Simulation summary

DFT (r2SCAN) gives LuTiO3Cl [C2/m] (at 600 K) a median velocity of phonons carrying heat along the best-conducting direction of 2.2 km s⁻¹ and a median phonon scattering time for heat-carrying modes in the direction of best heat conduction of 2.2 ps.

hybrid DFT (HSE06) gives MgSi2P2Cl2 [R-3m, no. 166] a computed minimum direct band gap of 3.04 eV.

r²SCAN+rVV10 gives a film of Ga2AsP (100) [zincblende (110)] on monoclinic Ga2O3 (100) a work of separation W_sep of 0.62 J/m^2, a shortest interatomic distance across the interface of 2.00 Å and a dipole-induced potential shift at the interface of 0.32 eV.

r²SCAN+U predicts that MnTeO2 [R-3m, no. 166] has an absorptive part of the interband relative permittivity at 0.5 eV of 35, an absorptive part of the interband relative permittivity at 0.75 eV of 33, an absorptive part of the interband relative permittivity at 1 eV of 39, an absorptive part of the interband relative permittivity at 1.25 eV of 25, an absorptive part of the interband relative permittivity at 1.5 eV of 15 and an absorptive part of the interband relative permittivity at 2 eV of 6.4.

DFT (r2SCAN) gives CaMgP2O7 [P-1, no. 2] (remark: without LO-TO splitting) a maximum zone-center phonon frequency (no LO-TO splitting) of 1185 1/cm.

DFT (r2SCAN) predicts that monoclinic AgSbS2 [C2/c, no. 15] (at 300 K) has a third-order force as a percentage of the second-order force for classical thermal displacements of 22, a percentage share of four-phonon interactions in the scattering of heat-conducting phonons of 22 and a percentage of κ_lat carried by phonon coherences of 22.

HSE06 + SOC predicts that conduction electrons in RbH2PO2 [Pnma, no. 62] has a thermopower at 900 K for a doping level of 1e+18 cm⁻³ of -726 μV K⁻¹, a thermopower at 900 K for a doping level of 1e+19 cm⁻³ of -528 μV K⁻¹, a thermopower at 900 K for a doping level of 1e+20 cm⁻³ of -331 μV K⁻¹ and a thermopower at 900 K for a doping level of 1e+21 cm⁻³ of -146 μV K⁻¹.

DFT (r2SCAN) gives VPtGa [Cmmm, no. 65] a μ_0M of 0.021 T and an electron spin polarisation at ε_F of -48 %.

MACE-MPA-0 (machine-learned potential) gives zircon-type ScVO4 [I41/amd, no. 141] (at 6 GPa) (remark: without LO-TO splitting) a maximum zone-center phonon frequency (no LO-TO splitting) of 932 1/cm. As measured, ScVO4 (I41/amd) at ambient pressure has a highest zone-centre phonon of 914.2 cm⁻¹ (powder, Raman).

r²SCAN with HSE06's shift gives amorphous Al41B37Mg22 oxide (remark: a learned potential made the glass) a computed Tauc gap of 6.208 eV and a refractive index at 633 nm of 1.604.

DFT (r2SCAN) predicts that Pr3OsO7 [Cmcm, no. 63] has an occupation n_5d per Pr atom of 1.2, a praseodymium 5d band centre (filled states only, valence band top at zero) of -3.28 eV, an occupation n_5d per Os atom of 5.3, an osmium 5d band centre (filled states only, valence band top at zero) of -4.21 eV, an occupation n_2p per O atom of 4.9 and an oxygen 2p band centre (filled states only, valence band top at zero) of -3.01 eV.

hybrid DFT (HSE06) predicts that Ni2PdS4 [Cmmm] (at 3 GPa) has a lowest optical phonon frequency at Γ (imaginary shown as negative) of -201.8 1/cm.

DD-PBE0 predicts that C4Cl3CoO4Si [R3, no. 146] (-1.5% uniaxial strain along [11-20]) has a computed min. direct gap of 7.446 eV.

DFT (r2SCAN) predicts that LaMg2Al [F-43m, no. 216] has a mean Bader effective charge Q_B of La of 0.72 e, a mean Bader effective charge Q_B of Mg of 0.71 e and a mean Bader effective charge Q_B of Al of -2.14 e.

r²SCAN+U+rVV10 gives NaLi2TiBr6 [P1] a formation energy from the elements of -1.60 eV atom⁻¹.

r²SCAN+rVV10 predicts that a film of RuO2 (100) on ε-GaSe (0001), lattice match 2 (remark: this method failed a lab check: work of separation) has a work of separation W_sep of 0.359 J/m^2.

r²SCAN with HSE06 band edges gives the O_N defect in β-SrCN2 a (+/0) level relative to the valence band maximum of 2.99 eV, a (+/0) level's depth below the conduction band minimum of 1.39 eV, a (0/−) level relative to the valence band maximum of 3.15 eV and a (0/−) level's depth below the conduction band minimum of 1.23 eV.

DFT (r2SCAN) predicts that HoMg2Cu9 [P63/mmc, no. 194] has a lightness (L*) of 86, a CIELAB a* of 5, a CIE 1976 b* coordinate of 7 and a C* of 8.

AM05 predicts that Zr2TiAu [P4/mmm, no. 123] has a volume per atom of 19.3 Å³/atom.

r²SCAN+rVV10 predicts that NaAg2SbCl8 [P-1, no. 2] has an energy above the hull (EAH) of 59 meV per atom, an E_coh of 2.74 eV atom⁻¹, a crystal density of 3.57 g cm⁻³ and a formation energy E_f calculated with spin–orbit coupling (SOC) of -1.001 eV atom⁻¹.

DFT (r2SCAN) predicts that CaPdAg2 [Cmcm, no. 63] has a mean Bader effective charge Q_B of Ca of 1.42 e, a mean Bader effective charge Q_B of Pd of -0.67 e and a mean Bader effective charge Q_B of Ag of -0.37 e.

DFT (r2SCAN) gives La2Pd6SnB [R-3m, no. 166] a lanthanum electric field gradient (V_zz) of 2.91 ×10²¹ V/m², an EFG asymmetry (La) of 0.00, a modulus of the lanthanum nuclear quadrupole coupling e²Qq/h of 14.5 MHz, a maximum lanthanum nuclear quadrupole resonance (NQR) frequency of 3.10 MHz, a palladium electric field gradient (V_zz) of 10.3 ×10²¹ V/m² and an EFG asymmetry (Pd) of 0.36.

DFT (r2SCAN) gives CaRh4Sb2 [P42/mnm] a calcium 3d density of states at the Fermi energy per eV per calcium atom of 0.20, a rhodium 4d density of states at the Fermi energy per eV per rhodium atom of 0.79, an antimony 5s density of states at the Fermi energy per eV per antimony atom of 0.052 and an antimony 5p density of states at the Fermi energy per eV per antimony atom of 0.23.

DFT (r2SCAN) gives YSiBO5 [P31, no. 144] a n (E ⊥ c) of 1.784 and a refractive index for light polarized along the c axis of 1.802.